- K2TaNbO6 (space group Fm-3m): r²SCAN volume per atom 12.7 Å³/atom
- C13H10Cl2N2PdS (space group P-1): r2SCAN+rVV10 volume per atom 11.2 Å³/atom
- SrSn2As2 (space group R-3m): r2SCAN+rVV10 volume per atom 27.5 Å³/atom [measured: volume 27.27 Å³/atom (diffraction)]
- Th2NiSi2 (space group C2/m): r²SCAN volume per atom 20.9 Å³/atom
- LiAsBr4 (space group C2/c): r2SCAN+rVV10 volume per atom 27.0 Å³/atom
- MoPdPt (space group Cmmm), m/n superlattice, m = 1, n = 1: r²SCAN volume per atom 15.1 Å³/atom
- Lu3O (space group P6_3/mcm): r²SCAN volume per atom 21.5 Å³/atom
- Co2Pd3 (space group R-3m): r²SCAN volume per atom 13.5 Å³/atom